DFT results

NiFe3Si4 (R3), under 7.5 GPa by LDA -> cell volume per atom 10 Å³/atom
Ti2HfSc3P6 (C2/m) by PET-OMAD-S (machine-learned potential) -> cell volume per atom 17 Å³/atom
hexagonal uranium(V,VI) oxide, NM calculation by r²SCAN+U -> cell volume per atom 15 Å³/atom; vs experiment: U3O8 (C222): volume = 15.08 Å³/atom (diffraction)
zinc orthosilicate phase II by PBEsol -> cell volume per atom 11 Å³/atom; vs experiment: Zn2SiO4 (R-3): volume = 12.42 Å³/atom (diffraction)
LiMg3Mn3Ti7N14 (P1) by r²SCAN -> cell volume per atom 10 Å³/atom
Ba2Pt2Pd2Sb3 (I-4m2) by OFR2 -> cell volume per atom 25 Å³/atom
KCuH2 (I-42d) by r²SCAN -> cell volume per atom 13 Å³/atom
La2Ge2Si (Cmcm) by r²SCAN -> cell volume per atom 24 Å³/atom
BiSc3B4O12 (R32) by r²SCAN -> cell volume per atom 11 Å³/atom
Sc5GeS5 (C2/m) by r²SCAN+rVV10 -> cell volume per atom 20 Å³/atom
CaMg2Te3 (Imm2), no spin by r²SCAN -> cell volume per atom 34 Å³/atom
BaZrxTi1−xO3 (x = 0.905) (Pm-3m), random substitutional alloy by r²SCAN -> cell volume per atom 15 Å³/atom
CuSr2N (Cmcm) by r²SCAN -> cell volume per atom 23 Å³/atom
Pd3Mg2Sr (P6/mmm) by r²SCAN -> cell volume per atom 20 Å³/atom
AlGaScN3 (Imm2), [010] axis strained uniaxially by -1.5% by PBEsol -> cell volume per atom 10 Å³/atom
InZnAu5 (Cmcm) by r²SCAN -> cell volume per atom 18 Å³/atom
In3BP3Sb (P3m1) by PET-OMAD-S (machine-learned potential) -> cell volume per atom 24 Å³/atom
2H-BaNiO3 (P63/mmc), -2% uniaxial strain along [0001] by HSE06 -> cell volume per atom 13 Å³/atom; vs experiment: unstrained BaNiO3 (P63/mmc): volume = 13.20 Å³/atom (diffraction)
Na2SiO3 (Cmc21) by LDA -> cell volume per atom 12 Å³/atom; vs experiment: volume = 12.58 Å³/atom (diffraction)
AlSeAt (C2/m) by rVV10 -> cell volume per atom 34 Å³/atom
Sn2AlGaCo4 (Pmmm) by PBEsol -> cell volume per atom 13 Å³/atom
Ga4P3As (Amm2) by r²SCAN -> cell volume per atom 21 Å³/atom
AlAg2Sc2 (Cmmm) by PET-OMAD-S (machine-learned potential) -> cell volume per atom 19 Å³/atom
GaAu4Ag5 (P-1) by r²SCAN -> cell volume per atom 17 Å³/atom
W7FeLi11O28 (Cm) by r²SCAN+U -> cell volume per atom 12 Å³/atom
IrPt5 (C2/m) by PET-MAD-S 1.6 (machine-learned potential) -> cell volume per atom 15 Å³/atom
LuPt2Si2 (I4/mmm) by PET-OMat-S (machine-learned potential) -> cell volume per atom 17 Å³/atom; vs experiment: volume = 16.67 Å³/atom (diffraction)
InNb3 (Cmmm) by optB86b-vdW -> cell volume per atom 19 Å³/atom; vs experiment: InNb3 (Pm-3n): volume = 18.64 Å³/atom (diffraction)
RhTi (Cmcm) by r²SCAN -> cell volume per atom 15 Å³/atom; vs experiment: RhTi (P4/mmm): volume = 14.95 Å³/atom (diffraction)
Ga4Zn3La (P4/mmm) by r²SCAN -> cell volume per atom 19 Å³/atom
PbCdSeTe (P3m1), under 3 GPa by PET-OMat-S+D3(BJ) (machine-learned potential) -> cell volume per atom 30 Å³/atom
Zn2CdNa2O4 (C2/m) by r²SCAN -> cell volume per atom 13 Å³/atom